We ran HSE06 on Ac4Al3VO12 (space group Im-3m) and found that its calculated energy band gap is 3.05 eV.

When Ta2NbMo3 (space group I4/mmm) (-1.5% (001) biaxial strain) is calculated with PBEsol, the calculated energy band gap is 0.00 eV.

When HgAsP (space group I212121) is calculated with r²SCAN+rVV10, the calculated energy band gap is 0.00 eV.

When CuGaSnS4 (space group I-4) is calculated with HSE06, the calculated energy band gap is 2.09 eV.

When La2PdCdSb2O2 (space group P-4m2) is calculated with PBEsol, the calculated energy band gap is 0.00 eV.

When Sr2TaN3 (space group Cmc21) is calculated with HSE06, the calculated energy band gap is 3.28 eV.

When HfSi2GeO8 (space group Cmm2) (at p = 4.5 GPa) is calculated with DD-r²SCANH, the calculated energy band gap is 6.06 eV.

We ran HSE06 on MgS2 (space group Pnnm) and found that its calculated energy band gap is 3.06 eV.

When SrMnWO6 (space group Pna21) is calculated with r²SCAN+U, the calculated energy band gap is 1.95 eV.

When Ba2Ti3Nb4O18 (space group P21/c) is calculated with HSE06, the calculated energy band gap is 4.35 eV.

In experiments on unstrained Bi2Se2Te (alloy, R-3m), the band gap is 0.25 eV (ARPES at 10-80 K). When skippenite (Bi2Se2Te) (sheared by +1.2% between the [1-100] and [11-20] axes) is calculated with HSE06+D3(BJ), the calculated energy band gap is 1.03 eV.

When SrTaSO7 (space group P-1) is calculated with r²SCAN, the calculated energy band gap is 1.35 eV.

We ran HSEsol on HfNbWC2 (space group R3m) and found that its calculated energy band gap is 0.00 eV.

We ran r²SCAN+rVV10 on LaOsGe3 (space group I4mm) and found that its calculated energy band gap is 0.00 eV.

Experimentally, AgGaSiSe4 (orthorhombic) has a band gap of 2.42 eV (100 K). When AgGaSiSe4 (space group I-4) is calculated with HSE06, the calculated energy band gap is 2.61 eV.

When Ag2CdSiTe4 (space group C2) is calculated with PBEsol (remark: doubtful: it relaxed to a cell whose proportions differ from the given one's by over 8%), the calculated energy band gap is 0.54 eV.